DFT (r2SCAN) predicts that tetragonal LaPd₂GaGe in P4/nmm has an elastic modulus c11 of 163 GPa, an elastic modulus c12 of 65.5 GPa, an elastic modulus c13 of 106 GPa, an elastic modulus c33 of 144 GPa, an elastic modulus c44 of 43.6 GPa and an elastic modulus c66 of 13.2 GPa.

DFT (r2SCAN) gives Fe3Au in P4/mmm a shear modulus G of 49 GPa and an E-modulus of 135 GPa.

DFT (r2SCAN) predicts that IrZn2 in Cmcm has a ΔEf of -0.29 eV atom⁻¹.

r2SCAN+U gives rhombohedral FeScF₆ in R3̄ a Fe-projected ⟨ωph⟩ of 284 1/cm, a Sc-projected ⟨ωph⟩ of 308 1/cm and a F-projected ⟨ωph⟩ of 285 1/cm.

r2SCAN shifted to the HSE06 gap + spin-orbit coupling predicts that hexagonal RbLuTe₂ in P6₃/mmc has a refractive index for 589 nm light polarised normal to the c axis of 2.83 and a nc(589 nm) of 2.59.

MACE-MPA-0 (machine-learned potential) gives cubic potassium hexabromoosmate in Fm3̄m a mean atomic volume of 33.7 A^3/atom. In experiments on it, the volume is 30.35 Å³/atom (diffraction).

DFT (r2SCAN) predicts that ErGa₃/AlN(0001) has a specific interface energy γi of 1.42 J/m².

DFT (r2SCAN) predicts that monoclinic Nb₂W₆Mo₃ in C2/m has a D(EF) with spin-orbit interaction of 0.44 per eV per atom.

r2SCAN+rVV10 predicts that Ge₀.₃₆S₀.₆₄ glass (remark: a learned potential made the glass; this method failed its lab check; its conductivities tend to be low) has an Allen-Feldman thermal conductivity at room temperature of 0.238 W/m-K and a heat diffusivity at room temperature of 0.175 mm²/s.

PBEsol+D3(BJ) predicts that orthorhombic bismuth sulfochloride in Pnma (in the BiSBr lattice) has a computed Eg (direct) of 1.807 eV. Experimentally, unstrained BiSCl (Pnma) has a band gap of 1.9 eV (powder).

optB88-vdW predicts that β-CrPO4 in Cmcm (spins alternating (010) planes) has a net magnetization of 0.00 μB per atom.

DFT (r2SCAN) gives rhombohedral Rh₃AuB in R3̄m an ε2 at 0.5 eV excluding the intraband (Drude) term of 166, an ε2 at 0.75 eV excluding the intraband (Drude) term of 67, an ε2 at 1 eV excluding the intraband (Drude) term of 38, an ε2 at 1.25 eV excluding the intraband (Drude) term of 28, an ε2 at 1.5 eV excluding the intraband (Drude) term of 25 and an ε2 at 2 eV excluding the intraband (Drude) term of 17.

r2SCAN and HSE06 predicts that triclinic CuZnW₂O₈ in P1 (remark: signs depend on the cell's orientation) has a piezoelectric modulus e21 of -0.14 C/m2, a piezoelectric modulus e22 of -0.12 C/m2, a piezoelectric modulus e23 of -0.18 C/m2, a piezoelectric modulus e24 of -0.38 C/m2, a piezoelectric modulus e25 of -0.38 C/m2 and a piezoelectric modulus e26 of -0.06 C/m2.

DFT (r2SCAN) gives the (111) surface of Tl2Si2Se5 in Cmcm a surface energy of 0.13 J/m².

DFT (r2SCAN) gives orthorhombic AgCrSnS₄ in Imma an effective electron mass in the a direction of 0.33 m₀, a me* along c of 0.39 m₀ and an electron m* (∥ b) of 0.48 m₀.

DFT (r2SCAN) gives orthorhombic Zr₂IrPd in Amm2 a number of 4d electrons per zirconium atom in filled states of 3.0, a centroid of the occupied Zr 4d PDOS (EF = 0) of -2.54 eV, a number of 5d electrons per iridium atom in filled states of 8.0, a centroid of the occupied Ir 5d PDOS (EF = 0) of -3.07 eV, a number of 4d electrons per palladium atom in filled states of 9.2 and a centroid of the occupied Pd 4d PDOS (EF = 0) of -3.96 eV.

DFT (r2SCAN) gives cubic Ra₂ScTaO₆ in Fm3̄m a mean Ra Bader volume of 23.9 Å³, a mean Sc Bader volume of 8.5 Å³, a mean Ta Bader volume of 9.0 Å³ and a mean O Bader volume of 13.2 Å³.

DFT (r2SCAN) predicts that HfCd in P4/nmm (remark: metallic, and in good metals electrons carry most of the heat) has an electron thermal conductivity ke at room temperature (WF law) of 42 W/m-K, a B/G of 2.25, a speed of longitudinal sound waves of 3.51 km s⁻¹, a S-wave velocity VS of 1.86 km s⁻¹, a vm of 2.08 km s⁻¹, a characteristic Debye temperature Θ of 223 K and a κph,min of 0.52 W/m-K.

DFT (r2SCAN) gives orthorhombic aluminum vanadate in Cmcm (600 K) a lattice contribution to the thermal conductivity along a within one grain of size 100 nm of 8.3 W/m-K, an intragranular κ_lat along the b axis (grain size 100 nm) of 7.2 W/m-K and a lattice thermal conductivity along the c axis within a single 100 nm grain of 7.7 W/m-K.

HSE06+D3 gives tetragonal carbon disulfide in P4₂/mnm (at a pressure of 6 GPa) a lowest optical phonon frequency at Γ (imaginary shown as negative) of 91.30 1/cm.

DFT (r2SCAN) predicts that rhombohedral LuSc₃Al₈ in R3m has a ΔEf of -0.53 eV atom⁻¹.

DFT (r2SCAN) gives SrPd2P2 in P4/mmm a mean interband ε″ (800–2500 nm) of 25.

r2SCAN+U+rVV10 and HSE06 predicts that orthorhombic Rb₃Ti₂Cl₉ in Cmc2₁ (remark: has imaginary modes) has a high-frequency dielectric constant of 2.97, a phonon contribution to the static permittivity of 4.37, a refr. index of 1.72, a refractive index anisotropy (Δn) of 0.067, a below-gap reflectance of 0.070 and an αel of 35.6 Å³ per formula unit.

HSE06 + spin-orbit coupling predicts that electrons as charge carriers in tetragonal Nb₂FePdSn₂ in I4̄2d has a thermopower at 600 K for a doping level of 1e+18 cm⁻³ of -622 μV/K, a thermopower at 600 K for a doping level of 1e+19 cm⁻³ of -434 μV/K, a thermopower at 600 K for a doping level of 1e+20 cm⁻³ of -242 μV/K and a thermopower at 600 K for a doping level of 1e+21 cm⁻³ of -97 μV/K.

DFT (r2SCAN) predicts that HfZr6Al in P4/mmm has a D(EF) with spin-orbit interaction of 1.17 per eV per atom and a cohesion energy calculated with SO coupling of 5.50 eV atom⁻¹.

Meep, on r2SCAN with the gap of HSE06 gives monoclinic CaTi₂SnO₆ in P2₁/m an efficiency η of a metalens zone (λ = 633 nm) of 65 %.

DFT (r2SCAN) predicts that monoclinic Ti₂TaC₃ in C2/m has a ΔEf of -0.94 eV atom⁻¹.

DFT (r2SCAN) predicts that zinc-blende GaSb in F-43m has a bulk modulus B0 of 53 GPa. In experiments on it, the bulk modulus is 56.9 GPa (zincblende, elastic constants).

r2SCAN+rVV10 predicts that Ge₀.₀₆As₀.₃₉Te₀.₅₅ glass (remark: a learned potential made the glass) has a harmonic heat capacity at 500 K of 0.237 J/(g K) and a harmonic heat capacity at 600 K of 0.238 J/(g K).

hybrid DFT (HSE06) gives trigonal CdCoIO₆ in P312 a computed Eg (direct) of 3.63 eV, a computed band gap in the presence of spin-orbit coupling of 3.22 eV and a computed direct band gap with SOC of 3.62 eV.

hybrid DFT (HSE06) gives rhombohedral Ti₂CSn in R3̄m a computed band gap Eg of 0.00 eV.

HSE06 + spin-orbit coupling gives hole carriers in α-silver orthovanadate a thermopower at 900 K for a doping level of 1e+18 cm⁻³ of 739 μV/K, a thermopower at 900 K for a doping level of 1e+19 cm⁻³ of 541 μV/K, a thermopower at 900 K for a doping level of 1e+20 cm⁻³ of 343 μV/K and a thermopower at 900 K for a doping level of 1e+21 cm⁻³ of 150 μV/K.